Simulation summary

trigonal sodium titanium disulfide (space group P-3m1), under 10 GPa; SCAN+rVV10; volume 16.0 Å³ per atom [measured: NaTiS2 (R-3m) at ambient pressure: volume 17.87 Å³/atom (diffraction)]
trigonal Ra3Fe2CmO9 (space group P-3m1); r2SCAN+U; E_above_hull 35 meV/atom; ρ_calc 9.12 g cm⁻³; total moment μ_tot 0.00 μB per formula unit; formation energy E_f calculated with spin–orbit coupling (SOC) -2.445 eV atom⁻¹
monoclinic Sr2LaMoO6 (space group P2_1/c); r2SCAN+U; elastic stiffness constant C44 52.7 GPa; elastic stiffness constant C55 41.9 GPa; elastic stiffness constant C66 63.0 GPa; elastic stiffness constant C15 0.5 GPa; elastic stiffness constant C25 13.9 GPa; elastic stiffness constant C35 -15.7 GPa
hexagonal Mo3Se2S4 (space group P-6m2); r2SCAN+rVV10 and r2SCAN; Fröhlich electron-phonon coupling parameter for holes 0.021; hole polaron binding energy 0.83 meV; effective mass of the hole polaron 0.94 m_0